Simulation summary

Formula  Space group  System  Method  Volume per atom [Å3/atom]  observed
bismuth sulfide  R-3c, no. 167  +1.6% uniaxial strain along [0001]  r2SCAN  27.9  unstrained Bi2S3 (Pnma): volume 25.36 Å³/atom (diffraction)
Sc3Ru2Zn  P4/mmm, no. 123  -  revTPSS  16.8  -
Cs2WO4  C2/m  -  r2SCAN  23.4  -
carbon ditelluride  P42/mnm, no. 136  -  r2SCAN+rVV10  35.7  -
CaNi6B4  P-3m1  -  r2SCAN  11.7  -
SrBi2O6  P-31m  at 12 GPa  MACE-MPA-0 (machine-learned potential)  14.6  SrBi2O6 (P-31m) at ambient pressure: volume 15.77 Å³/atom (diffraction)
Co2Al  Cmmm, no. 65  -  r2SCAN  11.4  -
NbAl  C2/m  -  SCAN+rVV10  16.5  -
Se2Br  C2/m, no. 12  -  LDA  26.0  -
AlGaP2Te4Se4  P1, no. 1  +0.5% uniaxial strain along [100]  HSE06  30.9  -
lutetium(III) selenide  C2/m, no. 12  -  PET-OMAD-S (machine-learned potential)  26.2  -
Al3V3O8  R3m, no. 160  -  r2SCAN  9.7  -